{"formula": "CrMnO₃", "sg": "P1̄", "xc": "r2SCAN+U", "density ρ [g/cm3]": 5.14}
{"formula": "MnNaOF", "sg": "P3m1", "xc": "r2SCAN+U", "density ρ [g/cm3]": 3.56, "ΔE vs. competing phases [meV atom⁻¹]": 117}
{"formula": "CuNaK₂F₆", "sg": "Fm3̄m", "xc": "DFT (PBE)", "density ρ [g/cm3]": 3.13, "ΔE vs. competing phases [meV atom⁻¹]": -55, "cohesive energy per atom [eV per atom]": 3.64}
{"formula": "NiZnGe₂O₆", "sg": "C2/c", "xc": "r2SCAN+U", "density ρ [g/cm3]": 5.54, "ΔE vs. competing phases [meV atom⁻¹]": 46}
{"formula": "NiMn2Se4", "sg": "C2/m", "xc": "r2SCAN+rVV10", "density ρ [g/cm3]": 5.97, "cohesive energy per atom [eV per atom]": 3.83, "DOS(EF) [per eV per atom]": 0.495}
{"formula": "Cs12S5F2", "sg": "Cmmm", "xc": "DFT (PBE)", "density ρ [g/cm3]": 3.62, "ΔE vs. competing phases [meV atom⁻¹]": 14, "cohesive energy per atom [eV per atom]": 2.73}
{"formula": "PdSiO₂F₂", "sg": "Cmcm", "xc": "r2SCAN+rVV10", "density ρ [g/cm3]": 4.13, "ΔE vs. competing phases [meV atom⁻¹]": 128, "cohesive energy per atom [eV per atom]": 5.05}
{"formula": "IrScSi₃", "sg": "I4mm", "xc": "DFT (PBEsol)", "density ρ [g/cm3]": 6.656, "average nearest-neighbor distance ⟨dNN⟩ [Å]": 2.434, "cell length a [Å]": 4.053, "unit-cell parameter c [Å]": 9.761, "average of the 17 shortest interatomic distances from the Sc site [Å]": 3.153}
{"formula": "KBaLaI6", "sg": "Fdd2", "xc": "DFT (r2SCAN)", "density ρ [g/cm3]": 3.62, "cohesive energy per atom [eV per atom]": 3.42}
{"formula": "RhNaGeO₄", "sg": "Pmc2₁", "xc": "DFT (r2SCAN)", "density ρ [g/cm3]": 6.18, "ΔE vs. competing phases [meV atom⁻¹]": 13, "cohesive energy per atom [eV per atom]": 4.67}
{"formula": "BiYAg₂S₄", "sg": "R3̄m", "xc": "DFT (PBE)", "density ρ [g/cm3]": 6.04, "ΔE vs. competing phases [meV atom⁻¹]": 35, "cohesive energy per atom [eV per atom]": 3.77}
{"formula": "Ni₂CoYB₂", "sg": "Cmmm", "xc": "DFT (r2SCAN)", "density ρ [g/cm3]": 7.29, "cohesive energy per atom [eV per atom]": 5.54, "DOS(EF) [per eV per atom]": 0.352}
{"formula": "Cr₃CsTeO₈", "sg": "C2/m", "xc": "r2SCAN+U", "density ρ [g/cm3]": 4.01, "ΔE vs. competing phases [meV atom⁻¹]": 43}
{"formula": "Bi₂CoZr₆", "sg": "P6̄2m", "xc": "DFT (r2SCAN)", "density ρ [g/cm3]": 8.57, "ΔE vs. competing phases [meV atom⁻¹]": -42, "cohesive energy per atom [eV per atom]": 5.22, "DOS(EF) [per eV per atom]": 0.66}
{"formula": "matlockite-type SrFBr", "sg": "P4/nmm", "xc": "DFT (PBEsol)", "density ρ [g/cm3]": 4.854, "average nearest-neighbor distance ⟨dNN⟩ [Å]": 2.730, "cell length a [Å]": 4.185, "unit-cell parameter c [Å]": 7.287, "average of the 4 shortest interatomic distances from the Sr site [Å]": 2.495, "experiment": "a = 4.218, c = 7.337 Å"}
{"formula": "FeNa₂TeO₆", "sg": "C2/c", "xc": "DFT (r2SCAN)", "density ρ [g/cm3]": 4.47, "cohesive energy per atom [eV per atom]": 4.14}
{"formula": "FeSi-type RuGe", "xc": "r2SCAN+rVV10", "density ρ [g/cm3]": 10.19, "ΔE vs. competing phases [meV atom⁻¹]": 3, "cohesive energy per atom [eV per atom]": 5.66}
{"formula": "AuNiLi₂O₄", "sg": "I4/mmm", "xc": "r2SCAN+U", "density ρ [g/cm3]": 7.45, "DOS(EF) [per eV per atom]": 0.277}
{"formula": "Co₂CsO₄", "sg": "I4̄", "xc": "r2SCAN+U", "density ρ [g/cm3]": 3.87}
{"formula": "ordered Ba₀.₂₅Sr₀.₇₅TiO₃", "sg": "Cm", "xc": "DFT (r2SCAN)", "density ρ [g/cm3]": 5.33, "cohesive energy per atom [eV per atom]": 6.45}
{"formula": "HfCuRbTe₃", "sg": "Cmcm", "case": "spin-unpolarized", "xc": "DFT (PBE)", "density ρ [g/cm3]": 6.22, "cohesive energy per atom [eV per atom]": 3.75, "DOS(EF) [per eV per atom]": 0.07}
{"formula": "ZnRhMn", "sg": "P4/mmm", "xc": "DFT (r2SCAN)", "density ρ [g/cm3]": 8.85, "cohesive energy per atom [eV per atom]": 3.78, "DOS(EF) [per eV per atom]": 0.22}
{"formula": "CaGeO₃ perovskite", "sg": "Pnma", "xc": "DFT (PBE)", "density ρ [g/cm3]": 4.95, "ΔE vs. competing phases [meV atom⁻¹]": 106, "cohesive energy per atom [eV per atom]": 5.21, "experiment": "density = 5.17 g/cm³ (perovskite)"}
{"formula": "SnCo", "sg": "Pm3̄m", "xc": "DFT (PBEsol)", "density ρ [g/cm3]": 9.865, "average nearest-neighbor distance ⟨dNN⟩ [Å]": 2.688, "cell length a [Å]": 3.104, "average of the 8 shortest interatomic distances from the Sn site [Å]": 2.688}
{"formula": "AgCsBr₃", "sg": "C2/m", "xc": "DFT (r2SCAN)", "density ρ [g/cm3]": 4.77, "ΔE vs. competing phases [meV atom⁻¹]": 51, "cohesive energy per atom [eV per atom]": 2.56, "DOS(EF) [per eV per atom]": 0.15}
{"formula": "arsenopyrite-type FeAsSe", "xc": "DFT (r2SCAN)", "density ρ [g/cm3]": 7.34, "cohesive energy per atom [eV per atom]": 3.59, "experiment": "density = 7.24 g/cm³ (arsenopyrite type, 298 K, X-ray density)"}
{"formula": "U₃ScSb₂Te₃", "sg": "P6₃/mcm", "xc": "r2SCAN+rVV10", "density ρ [g/cm3]": 9.40, "ΔE vs. competing phases [meV atom⁻¹]": 73, "cohesive energy per atom [eV per atom]": 4.86, "DOS(EF) [per eV per atom]": 0.31}
{"formula": "FeRb₂I₂Br₂", "sg": "P2₁2₁2", "xc": "r2SCAN+U", "density ρ [g/cm3]": 3.07, "ΔE vs. competing phases [meV atom⁻¹]": 42}
{"formula": "Li2HoSi2", "sg": "I4/mmm", "xc": "DFT (r2SCAN)", "density ρ [g/cm3]": 4.38, "ΔE vs. competing phases [meV atom⁻¹]": 23, "DOS(EF) [per eV per atom]": 0.23}
{"formula": "InSnF3", "sg": "P4/nmm", "xc": "DFT (r2SCAN)", "density ρ [g/cm3]": 4.92, "cohesive energy per atom [eV per atom]": 3.78}
{"formula": "TiCaN₂", "sg": "Pmmn", "xc": "DFT (PBE)", "density ρ [g/cm3]": 3.55, "ΔE vs. competing phases [meV atom⁻¹]": -97, "cohesive energy per atom [eV per atom]": 5.84}
{"formula": "OsRu₂CoTa₄", "sg": "I4/mmm", "xc": "DFT (r2SCAN)", "density ρ [g/cm3]": 15.67, "cohesive energy per atom [eV per atom]": 7.47, "DOS(EF) [per eV per atom]": 0.68}